First-principles data

r2SCAN + spin-orbit coupling gives Ir3Co5 (space group C2/c) a spin magnetisation of 1.28 T.
r2SCAN + spin-orbit coupling gives Zn3Fe5 (space group Cmmm) a spin magnetisation of 1.51 T.
r2SCAN + spin-orbit coupling gives GdGeSbO6 (space group P312) a spin magnetisation of 0.73 T.
r2SCAN + spin-orbit coupling gives Co9Ta2Zr (space group R-3m) a spin magnetisation of 1.00 T.
r2SCAN + spin-orbit coupling gives NiCoMnSi (space group F-43m) a spin magnetisation of 1.49 T.
r2SCAN + spin-orbit coupling predicts that MnAu4 (space group Immm) has a spin magnetisation of 0.59 T. Measurements on MnAu4 (tetragonal Ni4Mo-type, I4/m) find a saturation moment per atom of 0.82 μB (4 K, SQUID magnetometry).
r2SCAN + spin-orbit coupling predicts that V2Cr2GaS8 (space group Imm2) has a spin magnetisation of 0.44 T.
r2SCAN + spin-orbit coupling predicts that Co3Y2P4 (space group P-4m2) has a spin magnetisation of 0.06 T.
r2SCAN + spin-orbit coupling gives AlRuVTi (space group F-43m) a spin magnetisation of 0.51 T.
r2SCAN + spin-orbit coupling gives Pt4Ni3Ti (space group I4/mmm) a spin magnetisation of 0.31 T.
r2SCAN + spin-orbit coupling gives Al2Co3Si (space group P4/mmm) a spin magnetisation of 0.25 T.
r2SCAN + spin-orbit coupling gives MgNbFe4 (space group F-43m) a spin magnetisation of 1.03 T.
r2SCAN + spin-orbit coupling predicts that Sn4Co4YGe2 (space group I-42m) has a spin magnetisation of 0.08 T.
r2SCAN + spin-orbit coupling gives CoZrGe (space group P4/nmm) a spin magnetisation of 0.21 T.
r2SCAN + spin-orbit coupling predicts that SnFe6Y12 (space group Im-3) has a spin magnetisation of 0.22 T.
r2SCAN + spin-orbit coupling predicts that MnPO4F (space group P-1) has a spin magnetisation of 0.45 T.